Calculated properties

LDA gives cubic Laves phase Cr2Nb an elastic constant C33 of 330 GPa, an elastic constant C44 of 63.6 GPa and an elastic constant C66 of 63.6 GPa.
MS1 predicts that Nb4CN (No. 65) has a formation energy of -0.63 eV per atom.
HSE06 gives the P–Ti complex (PSi–TiHf) in zircon-type hafnium(IV) silicate (remark: P_Si–Ti_Hf(-5) may not be converged) a transition level above valence band (-3/-5) of 6.93 eV and a transition level below conduction band (-3/-5) of 0.31 eV.
r²SCAN+rVV10 gives Au2La6NS (No. 14) a states at Fermi level with spin-orbit coupling of 0.78 per eV per atom.
PET-OMat-S (machine-learned potential) predicts that WCd2MgO6 (No. 146) has a bulk modulus of 124 GPa.
r2SCAN gives Ga4Zn3RhLa2 (No. 115) a volume of 19.3 Å³ per atom.
r2SCAN gives Au2MgSr (No. 62) a plasma frequency of 3.65 eV, a rms Fermi velocity of 5.36 ×10⁵ m/s, a resistivity times mean free path of 21.4 ×10⁻¹⁶ Ω m², a lowest plasma frequency of 3.13 eV, a highest plasma frequency of 4.22 eV and a resistivity times mean free path along best axis of 16.3 ×10⁻¹⁶ Ω m².
LDA+U predicts that V2O5 (divanadium pentoxide) (No. 14) has a computed smallest direct gap of 2.332 eV. When V2O5 (Pmmn) is measured, the smallest direct gap is 2.3 eV (powder, diffuse reflectance).